First-principles data

portlandite (calcium dihydroxide) | rVV10 | mean atomic volume: 10.8 Å³/atom; vs expt.: volume = 10.97 Å³/atom (298 K, diffraction)
SnRhHo (space group P6̄2m) | DFT (r2SCAN) | Fermi-level density of states g(E_F) in the presence of SOC: 0.54 per eV per atom
Pt₃Na₂Sb (space group R3̄m), neutral platinum vacancy (VPt), Pt-rich growth conditions | DFT (r2SCAN) | defect formation enthalpy ΔH_f: 1.22 eV
RhSr₂As (space group P2₁/m) | r²SCAN+rVV10 | absorption cross section per particle volume (C_abs/V) for a small sphere immersed in water, 400 to 700 nm: 19 μm²/μm³ | absorption cross section per particle volume (C_abs/V) for a small sphere immersed in water, 700 to 1350 nm: 3.2 μm²/μm³